Computed values

| formula | symmetry | case | method | result | experiment |
|---|---|---|---|---|---|
| cubic TaNiGa intermetallic | F-43m, no. 216 | biaxial ε∥ = +1%, (001) plane | r2SCAN | calculated band gap 0.5 eV | - |
| hexagonal sodium strontium antimonide (NaSrSb) | P63/mmc, no. 194 | - | r²SCAN+rVV10 | bulk elastic modulus 32 GPa | - |
| orthorhombic GdAl intermetallic | Pbcm, no. 57 | - | r2SCAN | mean atoms-in-molecules (AIM) charge on Gd 1.08 e; mean atoms-in-molecules (AIM) charge on Al -1.08 e | - |
| BiTi8O7(010) [Cmmm] covered by Ti(0001) [P63/mmc] | - | - | r²SCAN+rVV10 | work of separation per unit area 3.35 J/m^2; shortest film–substrate distance 2.22 Å; contact potential difference (CPD) 1.40 eV | - |
| triclinic barium tetrapolyphosphate | P-1, no. 2 | - | r2SCAN | average volume per atom 15 Å3/atom | volume 15.02 Å³/atom (293 K, diffraction) |
| Al2NP | R3m | -1.5% biaxial strain in the (0001) plane | HSE06 | calculated band gap 0.2 eV | - |
| cubic magnesium nickel phosphide (Mg3Ni20P6) | Fm-3m, no. 225 | - | r2SCAN | reflectivity for light of wavelength 450 nm 50 %; reflectivity for light of wavelength 550 nm 47 %; reflectivity for light of wavelength 633 nm 57 %; reflectivity for light of wavelength 650 nm 60 % | - |
| tetragonal Ta4W intermetallic | I4/m, no. 87 | - | r2SCAN | elastic tensor component C16 11.3 GPa | - |
| rhombohedral titanium iron antimonide (Ti2Fe3Sb2) | R3m, no. 160 | - | r2SCAN | mean atoms-in-molecules (AIM) charge on Ti 1.27 e; mean atoms-in-molecules (AIM) charge on Fe -0.51 e; mean atoms-in-molecules (AIM) charge on Sb -0.51 e | - |
| tetragonal Sc4RuPd intermetallic | P4/mmm, no. 123 | - | r2SCAN | Sc 3d projected DOS at the Fermi level (states/eV per Sc atom) 0.87; Ru 4d projected DOS at the Fermi level (states/eV per Ru atom) 0.29; Pd 4d projected DOS at the Fermi level (states/eV per Pd atom) 0.19 | - |
| tetragonal PdCu2Au intermetallic | I4/mmm, no. 139 | - | r2SCAN | bulk elastic modulus 167 GPa | - |
| tetragonal Pt2Ag3 intermetallic | I4/mmm, no. 139 | - | r2SCAN | density of states N(E) averaged over approximately EF ± 0.2 eV 0.404 states/eV per atom; G_VRH 41.25 GPa; Young's modulus (Voigt–Reuss–Hill average) 113.7 GPa; elastic constant C11 252.8 GPa; elastic constant C12 100.0 GPa; elastic constant C13 130.0 GPa | - |